Computed values

1. Fe9Se8 [Fm-3m]: PBEsol+DMFT Sommerfeld coefficient 547.1 mJ/(mol K²)
2. V2AlC MAX phase [P63/mmc]: r2SCAN with the coupling to phonons linear specific heat coefficient at the r2SCAN level 8.64 mJ/(mol K²); vs measured: Sommerfeld coefficient = 9.08 mJ/(mol K²) (MAX phase, low-temperature heat capacity)
3. cubic AlPd3 [Fm-3m]: PBEsol+DMFT Sommerfeld coefficient 3.260 mJ/(mol K²)
4. rhombohedral MgCN2 [R-3m]: r²SCAN mean atomic volume V_at (T = 300 K) 11.04 Å3/atom, theoretical density at a temperature of 300 K 2.42 g/cm3, static bulk modulus 96 GPa, B(0 K) 92 GPa, B(300 K) 90 GPa, isobaric heat capacity at 300 K 65.2 J/(mol K)
5. amorphous Fe-Si-P-Zr (8 at.% Si, 5 at.% P and 5 at.% Zr, balance Fe): r²SCAN (remark: a learned potential made the glass) vibrational entropy S_vib at 300 K 3.42 k_B per atom, ZPVE 39.2 meV per atom
6. tetragonal Al2Y3 [P4_2/mnm]: r²SCAN C_V at 50 K 40.0 J/(mol K), C_V at 100 K 83.5 J/(mol K), C_V at 200 K 111.0 J/(mol K), C_V at 298 K 118.0 J/(mol K), C_V at 600 K 123.0 J/(mol K), C_V at 1000 K 124.0 J/(mol K)
7. Ca2Sb3 [Pnna]: r2SCAN+rVV10 convex hull distance ΔE_hull 0.0 meV per atom, cohesive energy E_c 3.44 eV per atom, D(E_F) 0.20 per eV per atom, bare Sommerfeld coefficient 2.35 mJ/(mol K²), density ρ 5.07 g/cm3, SOC-corrected formation energy -0.876 eV per atom
8. orthorhombic GaPt14Mn [Amm2]: r²SCAN convex hull distance ΔE_hull 61 meV per atom, cohesive energy E_c 5.54 eV per atom, D(E_F) 0.93 per eV per atom, bare Sommerfeld coefficient 34.9 mJ/(mol K²), density ρ 19.42 g/cm3, SOC-corrected formation energy -0.178 eV per atom
9. orthorhombic AlNi2Ba2 [Immm]: PBEsol+DMFT Sommerfeld coefficient 10.800 mJ/(mol K²)
10. tetragonal GaNiTa [I4mm]: PBEsol+DMFT Sommerfeld coefficient 3.948 mJ/(mol K²)
11. MgRhIrSn [F-43m]: r²SCAN convex hull distance ΔE_hull 1 meV per atom, cohesive energy E_c 4.91 eV per atom, D(E_F) 0.44 per eV per atom, bare Sommerfeld coefficient 4.12 mJ/(mol K²), density ρ 11.65 g/cm3, SOC-corrected formation energy -0.507 eV per atom
12. tetragonal PtPdMgGe2 [I-4m2]: PBEsol+DMFT Sommerfeld coefficient 4.575 mJ/(mol K²)
13. amorphous Ta42Te58 oxide: r2SCAN+rVV10 (remark: a learned potential made the glass) vibrational entropy S_vib at 300 K 2.71 k_B per atom, ZPVE 66.2 meV per atom
14. orthorhombic Sb2Se3 [Pnma]: r2SCAN+rVV10 theoretical density at a temperature of 300 K 5.66 g/cm3, static bulk modulus 24 GPa, B(0 K) 24 GPa, B(300 K) 21 GPa, isobaric heat capacity at 300 K 122.0 J/(mol K), specific heat c at T = 300 K 0.254 J/(g K); vs measured: density = 5.81 g/cm³ (orthorhombic), bulk modulus = 30 GPa (powder, pressure-volume equation of state), heat capacity = 29.871 cal/(mol K) (298 K)
15. rhombohedral AgNiCo3Nb [R3m]: PBEsol+DMFT Sommerfeld coefficient 34.902 mJ/(mol K²)
16. trigonal InZn2Au2Ca [P-3m1]: r²SCAN convex hull distance ΔE_hull 42 meV per atom, cohesive energy E_c 2.84 eV per atom, D(E_F) 0.32 per eV per atom, bare Sommerfeld coefficient 4.50 mJ/(mol K²), density ρ 9.39 g/cm3, SOC-corrected formation energy -0.477 eV per atom
17. orthorhombic CoMgB4 [Cmmm]: a learned potential, harmonic, at constant volume, without any electrons' part, on a structure that the potential relaxed and DFT didn't harmonic heat capacity at 298 K by a learned potential 94.2 J/(mol K)
18. cubic Zr3HfCN3 [Pm-3m]: r²SCAN frequency of the lowest Γ-point optical mode (negative values denote imaginary frequencies) 164.9 cm^-1, mean coefficient of linear thermal expansion at T = 300 K 6.180 10⁻⁶/K, mean Gruneisen parameter ⟨γ⟩ (300 K) 1.815, constant-pressure heat capacity at 300 K 158.88 J/(mol K), entropy S at T = 298.15 K 153.04 J/(mol K)
19. trigonal ordered NbTe0.5Se1.5 [P3m1]: r2SCAN+rVV10 convex hull distance ΔE_hull 21 meV per atom, cohesive energy E_c 4.91 eV per atom, D(E_F) 0.37 per eV per atom, bare Sommerfeld coefficient 2.58 mJ/(mol K²), density ρ 6.44 g/cm3, SOC-corrected formation energy -0.881 eV per atom
20. orthorhombic Cr3YBa2O7 [Pmmm]: r2SCAN+U vib. entropy (50 K) 17 J/(mol K), vib. entropy (100 K) 72 J/(mol K), vib. entropy (200 K) 190 J/(mol K), vib. entropy (298 K) 287 J/(mol K), vib. entropy (600 K) 490 J/(mol K), vib. entropy (1000 K) 650 J/(mol K)
21. cubic VTa3 [Fm-3m]: PBEsol+DMFT Sommerfeld coefficient 17.848 mJ/(mol K²)
22. tetragonal Fe2WMoTa4 [P4/mmm], 1/1 superlattice: PBEsol+DMFT Sommerfeld coefficient 26.176 mJ/(mol K²)
23. tetragonal Ga5CoFe4 [P4/mmm]: PBEsol+DMFT Sommerfeld coefficient 54.75 mJ/(mol K²)
24. L12 Co3Ta: PBEsol+DMFT Sommerfeld coefficient 11.164 mJ/(mol K²)
25. trigonal Cu2Ni3Pt [P-3m1]: PBEsol+DMFT Sommerfeld coefficient 48.666 mJ/(mol K²)
26. cubic CdBa [Pm-3m]: ab initio molecular dynamics (r2SCAN, at a learned potential's melting point) enthalpy of fusion from ab initio molecular dynamics 25.2 kJ/mol, volume change on melting 8.6 %, AIMD crystal volume at the calculated melting temperature 40.64 Å3/atom, density ρ in the molten state at the predicted melting temperature (ab initio MD) 4.70 g/cm3, mean self-diffusion coefficient D of the liquid at the calculated melting temperature from ab initio molecular dynamics 1.8 10⁻⁵ cm²/s, N(E_F) of the liquid at the calculated T_m (AIMD) 1 per eV and atom
27. monoclinic Zn3TeSe2 [Cc]: r2SCAN+rVV10 C_V at 50 K 53.4 J/(mol K), C_V at 100 K 102.6 J/(mol K), C_V at 200 K 134.4 J/(mol K), C_V at 298 K 142.8 J/(mol K), C_V at 600 K 147.6 J/(mol K), C_V at 1000 K 148.8 J/(mol K)
28. Sr2Rh3Ge2 [Pmma]: r²SCAN convex hull distance ΔE_hull 70 meV per atom, cohesive energy E_c 4.59 eV per atom, D(E_F) 0.50 per eV per atom, bare Sommerfeld coefficient 8.19 mJ/(mol K²), density ρ 6.87 g/cm3
29. Zr2NiSi3 [Fmmm]: PBEsol+DMFT Sommerfeld coefficient 2.340 mJ/(mol K²)
30. monoclinic CdMg5O6 [C2/m]: r²SCAN vib. entropy (50 K) 5 J/(mol K), vib. entropy (100 K) 30 J/(mol K), vib. entropy (200 K) 115 J/(mol K), vib. entropy (298 K) 198 J/(mol K), vib. entropy (600 K) 379 J/(mol K), vib. entropy (1000 K) 526 J/(mol K)
31. CdZnTeSe [R3m]: r2SCAN+rVV10 C_V at 50 K 42.8 J/(mol K), C_V at 100 K 74.0 J/(mol K), C_V at 200 K 92.0 J/(mol K), C_V at 298 K 96.0 J/(mol K), C_V at 600 K 98.8 J/(mol K), C_V at 1000 K 99.6 J/(mol K)
32. orthorhombic RuMg2H4 [Cmcm]: r²SCAN C_V at 50 K 11.2 J/(mol K), C_V at 100 K 38.5 J/(mol K), C_V at 200 K 74.2 J/(mol K), C_V at 298 K 97.3 J/(mol K), C_V at 600 K 133.7 J/(mol K), C_V at 1000 K 154.7 J/(mol K)